Calculations on VRuRh6 (space group P4/mmm) with r2SCAN meta-GGA yield an E_hull of 59 meV per atom, an atomization energy per atom of 5.61 eV per atom, a Fermi-level density of states of 0.90 per eV per atom, an unrenormalised electronic heat capacity coefficient of 16.96 mJ/(mol K²) and a mass per unit volume of 11.7 g/cc.
With PBEsol+DMFT, we obtain for orthorhombic Mn3Fe2Co3 (space group Pmm2) a γel of 46.376 mJ/(mol K²).
Calculations on LaAuAl3 (space group I4mm) (element: Au) with PBEsol, harmonic, at constant volume yield a harmonic lattice specific heat at 298 K computed with the PBEsol functional of 114.5 J/(mol K).
With PBEsol+DMFT, we obtain for cubic VGa12 (space group Im-3) a γel of 20.75 mJ/(mol K²).
Calculations on orthorhombic Ru2AlB2 (space group Cmmm) with PBEsol+DMFT yield a γel of 4.480 mJ/(mol K²).
Calculations on rhombohedral Sc4IrZn2Ga (space group R-3m) with r2SCAN meta-GGA yield an E_hull of 0.0 meV per atom, an atomization energy per atom of 4.32 eV per atom, a Fermi-level density of states of 0.50 per eV per atom, an unrenormalised electronic heat capacity coefficient of 9.36 mJ/(mol K²), a mass per unit volume of 6.64 g/cc and a ΔHf (incl. SOC) of -0.691 eV per atom.
Calculations on monoclinic Cu2PuS3 (space group P21/m) with r²SCAN+rVV10 yield an E_hull of 110 meV per atom, an atomization energy per atom of 4.50 eV per atom, a Fermi-level density of states of 0.31 per eV per atom, an unrenormalised electronic heat capacity coefficient of 4.38 mJ/(mol K²), a mass per unit volume of 6.76 g/cc and a ΔHf (incl. SOC) of -0.971 eV per atom.
With r2SCAN meta-GGA, we obtain for Pt2AuIn (space group Cmmm) an E_hull of 87 meV per atom, an atomization energy per atom of 4.60 eV per atom, a Fermi-level density of states of 0.29 per eV per atom, an unrenormalised electronic heat capacity coefficient of 2.72 mJ/(mol K²), a mass per unit volume of 17.27 g/cc and a ΔHf (incl. SOC) of -0.275 eV per atom.
With r2SCAN meta-GGA, we obtain for orthorhombic Li2UO4 (lithium monouranate) (space group Pnma) a Cv(50 K) of 19.6 J/(mol K), a Cv(100 K) of 54.6 J/(mol K), a Cv(200 K) of 109.2 J/(mol K), a Cv(298 K) of 136.5 J/(mol K), a Cv(600 K) of 163.1 J/(mol K) and a Cv(1000 K) of 170.1 J/(mol K).
Calculations on rhombohedral Ba3Pt2O9 (space group R-3c) with r2SCAN meta-GGA yield a Cv(50 K) of 77 J/(mol K), a Cv(100 K) of 151 J/(mol K), a Cv(200 K) of 242 J/(mol K), a Cv(298 K) of 287 J/(mol K), a Cv(600 K) of 330 J/(mol K) and a Cv(1000 K) of 342 J/(mol K).
With r2SCAN meta-GGA, we obtain for orthorhombic IrPtSn2 (space group Pmma) an E_hull of 7 meV per atom, an atomization energy per atom of 5.27 eV per atom, a Fermi-level density of states of 0.37 per eV per atom, an unrenormalised electronic heat capacity coefficient of 3.44 mJ/(mol K²), a mass per unit volume of 13.05 g/cc and a ΔHf (incl. SOC) of -0.409 eV per atom.
Calculations on tetragonal Ti2Co2NiCuIn2 (space group P-4m2) (double counting: fixed, bands: r2scan, kelvin: 600) with r²SCAN+DMFT at 600 K with a fixed double counting yield a magnetic-ion PDOS normalized to the total DOS at the poorer DMFT gap edge (0 when the gap is absent or determined by a wide band) of 0.00 % and an electronic heat capacity coefficient by DMFT of 35.2 mJ/(mol K²).
Calculations on tetragonal LaHfPd2 (space group P4/mmm) with r2SCAN meta-GGA yield an E_hull of 65 meV per atom, an atomization energy per atom of 5.32 eV per atom, a Fermi-level density of states of 0.73 per eV per atom, an unrenormalised electronic heat capacity coefficient of 6.84 mJ/(mol K²), a mass per unit volume of 10.39 g/cc and a ΔHf (incl. SOC) of -0.700 eV per atom.
Calculations on rhombohedral HfNb3C4 (space group R-3m) with r²SCAN, harmonic yield an upper bound over lower bound of the lowest forbidden phonon frequency range (DFT-r2SCAN, 1 if there is none) of 2.05, a phonon zero-point energy computed with the r2SCAN functional of 69.6 meV per atom, a lattice vibrational entropy (r2SCAN, T = 298 K) of 148.0 J/(mol K) and a CV per unit volume at 298 K (r²SCAN, harmonic) of 2.672 MJ/(m³·K).
Calculations on orthorhombic Sr2Cu3O5 (space group Cmmm) (-1.6% [100] uniaxial strain) with PBEsol+DMFT yield a γel of 9.75 mJ/(mol K²).
Calculations on orthorhombic NiGe2 (nickel digermanide) (space group Pnnm) with PBEsol+DMFT yield a γel of 2.835 mJ/(mol K²).
With r²SCAN+U, we obtain for rhombohedral Bi2FeCrO6 (bismuth iron chromium oxide) (space group R3) a vibrational entropy at 50 K of 22 J/(mol K), a vibrational entropy at 100 K of 65 J/(mol K), a vibrational entropy at 200 K of 153 J/(mol K), a vibrational entropy at 298 K of 227 J/(mol K), a vibrational entropy at 600 K of 382 J/(mol K) and a vibrational entropy at 1000 K of 505 J/(mol K).
With r²SCAN+U+rVV10, we obtain for orthorhombic NiOCl (space group Pmmn) an E_hull of 154 meV per atom, a Fermi-level density of states of 0.34 per eV per atom, an unrenormalised electronic heat capacity coefficient of 2.43 mJ/(mol K²) and a mass per unit volume of 4.14 g/cc.
Calculations on orthorhombic ZrMo2C (space group Cmmm) with PBEsol+DMFT yield a γel of 8.848 mJ/(mol K²).
With r2SCAN meta-GGA, we obtain for Au5Sn alloyed with Pd at 4 of 20 Au positions a volumetric change from elements to compound of -4.76 %, a ΔfH of -0.139 eV/atom and a reaction energy for formation from competing phases of 0.053 eV/atom.
Calculations on tetragonal Ca2NiIrN2 (space group P42/mnm) with r2SCAN meta-GGA yield an E_hull of 0.0 meV per atom, an atomization energy per atom of 5.03 eV per atom, a Fermi-level density of states of 0.38 per eV per atom, an unrenormalised electronic heat capacity coefficient of 5.40 mJ/(mol K²), a mass per unit volume of 6.37 g/cc and a ΔHf (incl. SOC) of -0.775 eV per atom.
Calculations on TiVMo2N4 (space group P3m1) with PBEsol+DMFT yield a γel of 16.464 mJ/(mol K²).
Calculations on V3Cu2 (space group I4/mmm) with r2SCAN meta-GGA yield an atomization energy per atom of 4.36 eV per atom, a Fermi-level density of states of 0.62 per eV per atom, an unrenormalised electronic heat capacity coefficient of 7.35 mJ/(mol K²) and a mass per unit volume of 7.28 g/cc.
With r2SCAN meta-GGA, we obtain for Nd5Ir3 (space group P4/ncc) (remark: 4f levels left out) an E_hull of 0.0 meV per atom, a Fermi-level density of states of 0.71 per eV per atom, an unrenormalised electronic heat capacity coefficient of 13.52 mJ/(mol K²), a mass per unit volume of 10.42 g/cc and a ΔHf (incl. SOC) of -0.704 eV per atom. Measurements on it find a formation enthalpy of -478 kJ/mol (by direct synthesis calorimetry).